According to r²SCAN, cubic MoNi10B3 (Fm-3m) has a density of 8.54 g/cm³, an energy above competing phases of 52 meV/atom, a cohesive energy of 5.23 eV/atom and a states at Fermi level of 0.56 per eV per atom.

At the r²SCAN level, trigonal GeSiC (P3m1) (P = 3 GPa) shows a calculated band gap of 0.0 eV.

At the r2SCAN+U+rVV10 level, Fe3O(HPO4)2(OH)3 (Cm) shows a magnetisation with spins free to turn of 0.00 T and a net moment per magnetic atom with spins free to turn of 0.00 μB.

According to PBEsol+D3, Na2SrSnCl6 (R3) (remark: doubtful: it relaxed to a cell whose proportions differ from the given one's by over 8%) has a lowest optical phonon at the zone centre (negative if imaginary) of 59.07 cm⁻¹.

According to r2SCAN+rVV10 shifted to the HSE06 gap, monoclinic Pt2GeO6 (C2/m) has a refractive index at 589 nm (at 40° from c) of 2.08, a refractive index at 589 nm (along b) of 2.57 and a refractive index at 589 nm (at 45° from a) of 2.64.

At the r2SCAN+rVV10 level, rhombohedral K4Np3HfS8 (R-3m) shows an energy of formation of -1.9 eV per atom.

At the r2SCAN+rVV10 level, r-boron nitride shows an electrons per atom (filled shells, B 2p) of 1.3, a band centre from the valence band top (filled shells, B 2p) of -4.28 eV, an electrons per atom (filled shells, N 2p) of 4.2 and a band centre from the valence band top (filled shells, N 2p) of -4.23 eV.

At the r²SCAN level, cubic rhenium trioxide shows a unscreened plasma energy of free electrons of 5.87 eV, a lowest plasmon of 2.32 eV, a width of clear window above plasmon of 0.68 eV, a plasmonic quality −ε1/ε2 at 633 nm of 6.4, a sunlight absorbed by an opaque piece of 29 % and a daylight through a 10 nm film of 95 %. In experiments on ReO3 (Pm-3m), the plasma energy is 5.5 eV.

According to HSE06 with spin–orbit coupling, electrons in La2O2Se (P-3m1) has a highest power factor over relaxation time (with a coefficient of at least 100 microvolt per K, 300 K) of 7.6 ×10¹⁰ W/(m K² s).

According to r2SCAN with HSE06 band edges, substitutional nitrogen on the oxygen site in orthorhombic Y3ScO6 (Cmc21) (at (0, 0.48, 0.83) on Wyckoff site 4a, growth optimized to form this defect) has a formation energy with Fermi level at valence band top (charge +3) of -1.16 eV, a formation energy with Fermi level at valence band top (charge +2) of -0.59 eV, a formation energy with Fermi level at valence band top (charge 0) of 1.87 eV and a formation energy with Fermi level at valence band top (charge -1) of 3.96 eV.

According to r2SCAN+rVV10, cubic PaIr3(110)/cubic triiron silicide (110) has a work of separation of 4.98 J/m², a shortest distance across of 2.49 Å and a contact potential of -0.274 eV.

At the PBEsol level, ZrNiGe half-Heusler shows a bulk modulus of 152 GPa.

According to r2SCAN+rVV10, monoclinic Hg2PBrCl (C2/m) has an electron density of states mass of 0.50 m_e, an effective density of conduction states at 300 K of 8.9e+18 per cm³, a distance to the next conduction band of 0.86 eV, a hole mass of 0.93 m_e, a hole density of states mass of 2.7 m_e and an effective density of valence states at 300 K of 1.1e+20 per cm³.

At the r2SCAN+rVV10 with HSE06 band edges level, a vanadium self-interstitial in orthorhombic vanadium pentoxide (V2O5) (Pnma) (remark: further charges may be stable) shows a unpaired electrons (charge +5) of 0.00, a unpaired electrons (charge +4) of 1, a unpaired electrons (charge +3) of 2, a unpaired electrons (charge +2) of 1 and a unpaired electrons (charge +1) of 4.

At the r²SCAN level, orthorhombic Ba2Au3Sn (Imm2) shows an energy of formation of -0.8 eV per atom.

At the LDA level, the (001) surface of YSeO3F (P21/c) (3.5 Å film) shows a surface electron affinity of 2.9 eV.